| Crystal | Symmetry | Case | Method | Remark | Calculated electronic band gap [eV] | experiment |
|---|---|---|---|---|---|---|
| Cs2GeB4S9 | No. 5 | - | r²SCAN+rVV10 | - | 2.45 | - |
| LuNbO4 | No. 12 | - | hybrid DFT (HSE06) | - | 4.98 | - |
| V5Ge3 | No. 193 | - | DFT-PBEsol | - | 0.00 | V5Ge3 (I4/mcm): band gap 0 eV (metallic, no gap) |
| rhombohedral BiI3 | R-3 | on the r2SCAN+rVV10 structure | HISS | - | 3.31 | band gap 1.67 eV |
| Na3La2PrTe6 | No. 12 | - | hybrid DFT (HSE06) | 4f levels left out | 1.93 | - |
| Ba2MgF6 | No. 164 | - | hybrid DFT (HSE06) | - | 9.57 | - |
| In4Al2N5Sb | No. 156 | - | hybrid DFT (HSE06) | - | 0.00 | - |
| FrHTe | Amm2 | - | r²SCAN+rVV10 | - | 0.71 | - |
| CsTi2O4F | No. 33 | - | hybrid DFT (HSE06) | - | 4.54 | - |
| YTaN2O | No. 62 | (100) surface, 11.4 Å film | DFT-PBEsol | - | 2.07 | bulk YTaN2O (alloy, Pnma): band gap 2.1 eV (diffuse reflectance) |
| Sr2LiAg3Al2Se8 | No. 3 | - | DFT-PBEsol | - | 0.00 | - |
| Sn7Si | No. 160 | +0.75% biaxial strain in the (11-20) plane | r²SCAN+SOC | - | 0.00 | - |